r²SCAN+D3(BJ)-ATM gives In substituting for Mg in chalcopyrite MgSiP2 [I-42d] (1 in 10) a computed widest gap near the Fermi level of 1.577 eV and a computed gap between filled and empty levels of 0.000 eV. Experiment gives undoped MgSiP2 (chalcopyrite, I-42d) a band gap of 2.34 eV (UV-vis-NIR transmittance). r2SCAN predicts that Ga2AlSb3 [Cc] has a computed widest gap near the Fermi level of 0.903 eV and a computed gap between filled and empty levels of 0.903 eV. PBEsol predicts that F substituting for O (4-fold site) in Na4MoN2O2 [P-1] (1 in 8) (remark: doubtful) has a computed widest gap near the Fermi level of 1.315 eV. r²SCAN+D3(BJ) gives Mo5S3Se7 [Cm] a computed widest gap near the Fermi level of 0.990 eV and a computed gap between filled and empty levels of 0.990 eV. evGW0@r²SCAN gives Cs5Nb2S4Cl9 [Immm] a computed widest gap near the Fermi level of 3.924 eV and a computed gap between filled and empty levels of 3.924 eV. OFR2 gives RbGeO6I [P312] a computed widest gap near the Fermi level of 3.044 eV and a computed gap between filled and empty levels of 3.044 eV. HSE06+D3 predicts that Ga18TeSe11S6 [P31m] has a computed widest gap near the Fermi level of 1.883 eV and a computed gap between filled and empty levels of 1.883 eV. r2SCAN gives a neutral Li interstitial in Zn5Se2Te3 [Imm2] (30-atom cell) a computed widest gap near the Fermi level of 1.475 eV and a computed gap between filled and empty levels of 0.000 eV. SCAN+rVV10 predicts that Ta substituting for Mo (site 1 of 2) in LiAlMo2O8 [P-1] (1 in 8) has a computed widest gap near the Fermi level of 2.526 eV and a computed gap between filled and empty levels of 1.079 eV. r²SCANh predicts that alpha-quartz SiO2 [P3121] has a computed widest gap near the Fermi level of 7.395 eV and a computed gap between filled and empty levels of 7.395 eV. Measurements on it find a band gap of 9.0 eV (quartz, approximate). DD-PBE0 gives In substituting for Ga (site 3 of 3) in Ga3B2P5 [R3m] (1 in 9) a computed widest gap near the Fermi level of 1.122 eV and a computed gap between filled and empty levels of 1.122 eV. HSE06 predicts that Y substituting for Sn in pyrite-type SnO2 (1 in 8) has a computed widest gap near the Fermi level of 2.537 eV, a net spin moment of the cell of 1 μB and a largest spin moment on one atom of 0.214 μB. In the lab, undoped SnO2 (P42/mnm) shows a band gap of 3.6 eV (bulk). HSE06 gives TiCoPtAl [R3m] a computed widest gap near the Fermi level of 0.599 eV, a computed gap between filled and empty levels of 0.599 eV and a largest spin moment on one atom of 1.852 μB. N12-SX gives Ba substituting for Sr in SrTa2O6 [Pnma] (1 in 4) a computed widest gap near the Fermi level of 4.934 eV and a computed gap between filled and empty levels of 4.934 eV. Measurements on undoped SrTa2O6 (orthorhombic, Pnma) find a band gap of 4.4 eV. r²SCAN+D3(BJ) gives KMgTlSiTe4 [I222] a computed widest gap near the Fermi level of 1.851 eV and a computed gap between filled and empty levels of 1.851 eV. TASK gives In substituting for Si in Mg2SnSiN4 [I-42m] (1 in 5) a computed widest gap near the Fermi level of 2.463 eV and a computed gap between filled and empty levels of 0.000 eV.